Simulation summary

Task: estimate the hybrid DFT (HSE06) result for monoclinic PtLa4 (P2/m) (remark: without LO-TO splitting).
Answer: highest zone-center phonon frequency 129 cm⁻¹

Q: What does r²SCAN+rVV10 give for monoclinic AlCeBaS4 (P2_1/m)?
A: The electrons per atom (filled shells, Ba 5p) is 6.0, the band centre from the valence band top (filled shells, Ba 5p) is -13.36 eV, the electrons per atom (filled shells, Ce 5d) is 1.7, the electrons per atom (filled shells, Ce 4f) is 1.2, the band centre from the valence band top (filled shells, Ce 4f) is -0.25 eV and the electrons per atom (filled shells, Al 3p) is 1.7.

Task: estimate the hybrid DFT (HSE06) result for NaBH4 (P42/nmc).
Answer: electronic permittivity 2.45, refractive index 1.56, birefringence 0.016, reflectance below the gap 0.048 and electronic polarisability 4.16 Å³ per formula unit
Experiment gives NaBH4 (Fm-3m) a refractive index of 1.542 (at 589 nm, 298 K).

Task: estimate the DFT (r2SCAN) result for rhombohedral InPt8Ba3 (R3m).
Answer: reflectance (450 nm) 50 %, reflectance (550 nm) 55 %, reflectance (633 nm) 56 % and reflectance (650 nm) 55 %

Task: estimate the r²SCAN+rVV10 result for orthorhombic AlY3Se6 (Cmc2_1).
Answer: density 4.95 g/cm³, energy above competing phases 2 meV/atom and cohesive energy 5.19 eV/atom

Task: estimate the a dielectric-dependent hybrid+SOC result for the β-Al0.25In0.25Ga1.5O3–β-Al0.75Ga1.25O3 heterointerface grown on β-Ga2O3(001).
Answer: electron barrier from the first layer into the second 0.641 eV, calculated first layer's gap 5.036 eV and calculated second layer's gap 5.714 eV

Q: What does hybrid DFT (HSE06) give for CsCuF3 (I4/mcm)?
A: The calculated band gap is 4.91 eV.

Q: What does DFT (r2SCAN) give for orthorhombic Nb2CaO4 (Pbcm)?
A: The bulk modulus is 160 GPa.

Task: estimate the DFT (r2SCAN) result for rhombohedral Cr2Ba3S6 (R-3c) (absolute temperature 600 K).
Answer: lattice thermal conductivity 1.2 W/(m K), isotopically pure lattice thermal conductivity 1.2 W/(m K), lattice thermal conductivity in 100 nm grains 1.0 W/(m K), lattice thermal diffusivity 0.69 mm²/s, isochoric heat capacity 1.70 MJ/(m³ K) and heat capacity weighted anharmonic linewidth percent of frequency 4.9

Q: What does DFT (PBEsol) give for a neutral Se-site vacancy in cubic NbNa3Se4 (I-43m) (32-atom simulation cell)?
A: The net spin moment of the cell is 2 μB and the largest spin moment on one atom is 0.893 μB.

Task: estimate the hybrid DFT (HSE06) result for Ba3PbCa4Te8 (I4/mmm).
Answer: density 5.004 g/cm³, mean distance to the nearest neighbour 3.311 Å, lattice constant a 9.456 Å, lattice constant c 13.36 Å, mean distance from Ba to its 6 nearest neighbours 3.370 Å and mean distance from Pb to its 6 nearest neighbours 3.260 Å

Q: What does HSEsol give for the (110) surface of WCrFeAl (F-43m) (4.1 Å film)?
A: The density of states within about 0.2 eV of the Fermi level is 0.531 states/eV per atom, the spin polarisation near the Fermi level is 51.16 % and the largest spin moment on one atom is 3.200 μB.

Task: estimate the r²SCAN+rVV10 result for WOBrCl3 (P1).
Answer: formation energy -1.37 eV per atom

Task: estimate the DFT (r2SCAN) result for orthorhombic FeMnB3 (Cmcm).
Answer: resistivity times mean free path along worst axis 36.1 ×10⁻¹⁶ Ω m²

Task: estimate the r²SCAN+rVV10 result for BPSe4 (P222).
Answer: energy above hull 57 meV/atom, cohesive energy 3.55 eV/atom and density 4.10 g/cm³

Q: What does DFT (r2SCAN) give for orthorhombic Mo6W3Nb2Ta (Immm)?
A: The states at the Fermi level per eV per atom of its element (Ta 5d) is 0.24, the states at the Fermi level per eV per atom of its element (Nb 4d) is 0.26, the states at the Fermi level per eV per atom of its element (W 5d) is 0.34 and the states at the Fermi level per eV per atom of its element (Mo 4d) is 0.49.

Q: What does DFT (r2SCAN) give for tetragonal Pt2Si (I4/mmm) (-1.2% equibiaxial strain in (100))?
A: The volume is 15.3 Å³ per atom.
Experiment gives unstrained Pt2Si (I4/mmm) a volume of 15.49 Å³/atom (diffraction).

Task: estimate the r²SCAN+rVV10 result for a chemically disordered alloy of Ga0.489In0.511Sb (F-43m).
Answer: mixing energy 13.5 meV/atom, interaction parameter 0.108 eV per shared site, density 5.65 g/cm³ and volume above Vegard's law 0.0 %

Q: What does DFT (LDA) give for monoclinic ordered BiSeI0.5Br0.5 (Pm)?
A: The lowest optical phonon at the zone centre (negative if imaginary) is 40.70 cm⁻¹.

Q: What does DFT (r2SCAN) give for tetragonal Zr6CON (P4_2nm)?
A: The field gradient Vzz (C) is 0.58 ×10²¹ V/m², the field gradient's asymmetry (C) is 0.53, the field gradient Vzz (O) is 0.41 ×10²¹ V/m², the field gradient's asymmetry (O) is 0.36, the quadrupole coupling size (O) is 0.251 MHz and the highest NQR line (O) is 0.073 MHz.

Task: estimate the r²SCAN shifted to the HSE06 gap result for monoclinic Ti2ZrO6 (Cm).
Answer: onset of direct absorption at 1 per μm 4.96 eV, calculated onset above band gap 0.28 eV, onset of direct absorption at 10 per μm 5.15 eV, direct absorption at 589 nm 0.00 per μm and efficiency of an ideal solar cell 0.5 μm thick by direct absorption 0.0 %

Task: estimate the DFT (r2SCAN) result for rhombohedral PbCaLi2Cl6 (R3).
Answer: formation energy -2.04 eV per atom

Task: estimate the hybrid DFT (HSE06) result for tetragonal Ga2Ni4FeMn (P4/mmm) (uniaxially strained by +2% along [001]) (remark: doubtful: it relaxed to a cell whose proportions differ from the given one's by over 8%).
Answer: volume 12.2 Å³ per atom

Task: estimate the r²SCAN+rVV10 result for Se on the Br site in tetragonal KHBr2 (I4/mcm) (1 of 16 replaced).
Answer: net spin moment of the cell 1 μB and largest spin moment on one atom 0.140 μB